DFT results

| compound | space group | case | measured | theory | result |
|---|---|---|---|---|---|
| kesterite-type CZTS | - | at 300 K | thermal conductivity = 4.72 W/(m K) (300 K), thermal conductivity = 5.1 W/(m K) (single crystal, 295 K, 3-omega method) | r2SCAN meta-GGA | lattice thermal conductivity along the a axis 9.3 W m⁻¹ K⁻¹; LTC along the b-axis 9.3 W m⁻¹ K⁻¹; lattice thermal conductivity along [001] 9.6 W m⁻¹ K⁻¹ |
| PtSe2 | R-3m | - | - | HSE06 with spin–orbit coupling | undoped Seebeck coefficient at 300 K -374 uV/K; undoped Seebeck coefficient at 600 K -225 uV/K; undoped Seebeck coefficient at 900 K -174 uV/K |